Calculated properties

According to HSE06 hybrid DFT, CdPtSn2O6 (Cmmm) (remark: doubtful) has a calculated band-gap energy of 0.23 eV.

At the r2SCAN+rVV10 level, Rb3NbPo4 (I-43m) shows a Po-site field-gradient asymmetry parameter of 0.00.

At the DFT (PBEsol) level, the (001) As1 Bi1 Pd1 surface (P2$_{1}$3, no. 198) (6.3 Å film) shows a vacuum work function of 4.33 eV.

Experiment gives In4 Te3 (Pnnm) a formation enthalpy of -235.5 kJ/mol (powder, 298.15 K, bomb calorimetry of the reaction with Te to InTe). At the PBE0 level, In4 Te3 (Pnnm, no. 58) shows a formation energy per atom of -0.39 eV per atom.